r2SCAN+rVV10 run on CsRbHg2Cl6 (space group C2/c) finished: mean Bader charge (Cs) = 0.89 e, mean Bader charge (Rb) = 0.88 e, mean Bader charge (Hg) = 0.89 e, mean Bader charge (Cl) = -0.59 e
r2SCAN run on Co5Ni4Pt4 (space group I4/m) finished: states at Fermi level with spin-orbit coupling = 0.89 per eV per atom, cohesive energy with spin-orbit coupling = 4.85 eV/atom
r2SCAN+rVV10 run on Cl1 Hg2 Sb3 (space group #15) finished: mean Bader basin volume (Hg) = 28.7 Å³, mean Bader basin volume (Sb) = 31.5 Å³, mean Bader basin volume (Cl) = 31.6 Å³
r2SCAN run on PrRu4B4 (space group I41/acd) finished: volume = 12 Å³/atom
r2SCAN run on palladium thorium selenide PdThSe2 (space group #14), (11-1) facet finished: surface energy = 0.6 J/m2
r2SCAN run on calcium iridium oxide Ca3IrO6 (space group #14), at 600 K finished: cubic forces at classical thermal displacements percent of harmonic = 22, four phonon percent of heat carrying phonons scattering = 24, tunnelling percent of conductivity = 39
HSE06 run on wurtzite ZnO (space group P63mc), +0.75% shear strain between [11-20] and [1-100] finished: calculated smallest direct gap = 2.464 eV, hole mass (harmonic mean over directions) = 0.721 m_e, energy relative to the unstrained cell = 0.102 meV/atom, shear stress = 0.351 GPa; vs measured: unstrained ZnO (wurtzite, P63mc): band gap 3.37 eV (bulk), hole mass 0.59 m_e
r2SCAN+U run on barium manganese plutonium oxide Ba2MnPuO6 (space group #225) finished: electrons per atom (filled shells, Ba 5p) = 5.9, band centre from the valence band top (filled shells, Ba 5p) = -11.50 eV, electrons per atom (filled shells, Mn 3d) = 4.8, band centre from the valence band top (filled shells, Mn 3d) = -4.40 eV, electrons per atom (filled shells, Pu 6d) = 1.7, band centre from the valence band top (filled shells, Pu 6d) = -3.72 eV
PBEsol run on zinc(II) sulfide (space group #160), +3% biaxial strain in the (0001) plane (remark: without LO-TO splitting) finished: highest zone-center phonon frequency = 328 cm-1; vs measured: unstrained ZnS (F-43m): highest zone-centre phonon 276.9 cm⁻¹ (inelastic neutron scattering at room temperature)
r2SCAN run on monoclinic hafnium dioxide, yttrium-carbon pair (Y_Hf–C_O) finished: lowest energy found relative to the nearest pair (charge -3, 4.6 Å apart) = -0.51 eV, lowest energy found relative to the nearest pair (charge -3, 4.92 Å apart) = -0.65 eV
r2SCAN run on Cu2CdSi0.625Ge0.375S4 (space group #31), random substitutional alloy finished: mixing energy = 0.8 meV/atom, interaction parameter = 0.026 eV per shared site, density = 4.42 g/cm³, volume above Vegard's law = 0.0 %
r2SCAN+U run on sodium chromium tungsten oxide NaCrW2O8 (space group #13) finished: net magnetic moment = 0.0 μB/atom
r2SCAN run on ZrS (space group I41md) finished: energy above hull = 16 meV/atom, cohesive energy = 6.17 eV/atom, density = 5.72 g/cm³
HSE06 run on intermetallic KIn6 (space group #221) finished: lowest optical phonon at the zone centre (negative if imaginary) = -37.63 cm⁻¹
r2SCAN run on AgFe2SbTe4 (space group Fmm2) (remark: not the ground state) finished: volume = 32 Å³/atom
r2SCAN run on lanthanum yttrium molybdenum carbide LaYMo2C3 (space group #8) finished: interband ε2 (0.5 eV) = 44, interband ε2 (0.75 eV) = 32, interband ε2 (1 eV) = 20, interband ε2 (1.25 eV) = 17, interband ε2 (1.5 eV) = 15, interband ε2 (2 eV) = 13